Simulation summary

r2SCAN+rVV10 run on ZrP2Se6 (space group R3) finished: bulk modulus = 18 GPa
r2SCAN+U run on La2NiO6Rh (space group C2/m) finished: electrons per atom (filled shells, La 5d) = 1.1, band centre from the Fermi level (filled shells, La 5d) = -3.68 eV, electrons per atom (filled shells, La 4f) = 0.2, band centre from the Fermi level (filled shells, La 4f) = -2.73 eV, electrons per atom (filled shells, Ni 3d) = 8.2, band centre from the Fermi level (filled shells, Ni 3d) = -3.43 eV
r2SCAN with HSE06 band edges run on Na3Cd2AsO6 (space group C2/m), F on O's site, site 8j at 0.21 0.36 0.71 (remark: further charges may be stable) finished: unpaired electrons (charge +1) = 0.00, unpaired electrons (charge 0) = 1
r2SCAN+rVV10 and HSE06 run on Mg4MnSTe4 (space group I-4) finished: largest shear thickness coupling k2 = 1.9 %, largest clamped film e31f = 0.17 C/m², largest harvesting figure = 0.45 GPa
r²SCAN run on LaSSe (space group P21/c) finished: volume = 25 Å³/atom
r²SCAN run on O2Pb (space group Pnma), +1% strain applied along the [010] axis finished: energy relative to the unstrained cell = 0.434 meV/atom, uniaxial stress, positive in tension = 1.195 GPa
PBEsol run on O4PdPtRb2 (space group Pm) (remark: doubtful: it relaxed to a cell whose proportions differ from the given one's by over 8%) finished: density of states within about 0.4 eV of the Fermi level = 0.719 states/eV per atom
r2SCAN+rVV10 shifted to the HSE06 gap run on Cu3P2Se8 (space group P-3m1) finished: theoretical onset above band gap = 0.05 eV, onset of direct absorption at 10 per μm = 1.09 eV, direct absorption at 589 nm = 24 per μm, efficiency of an ideal solar cell 0.5 μm thick by direct absorption = 29.7 %
r2SCAN shifted to the HSE06 gap run on AlO4SiTl (space group Pnma) finished: refractive index at 589 nm (along a) = 1.81, refractive index at 589 nm (along b) = 1.78, refractive index at 589 nm (along c) = 1.79 [lab value: AlO4SiTl (phase not stated): refractive index 1.755 (at 589 nm, least principal value), refractive index 1.78 (at 589 nm, middle principal value)]
PBEsol run on FeMn2Ni (space group Pmm2), P = 6 GPa finished: lowest optical phonon at the zone centre (negative if imaginary) = 153.4 cm⁻¹
r2SCAN shifted to the HSE06 gap run on stannite-type Cu2GeS4Zn finished: refractive index at 589 nm (across c) = 2.88, refractive index at 589 nm (along c) = 3.21 [lab value: Cu2GeS4Zn (I-4): refractive index 2.65 (at 886 nm, variable-angle spectroscopic ellipsometry)]
r²SCAN run on PbSSeSn (space group R3m) finished: hole mass (harmonic mean over directions) = 0.129 m_e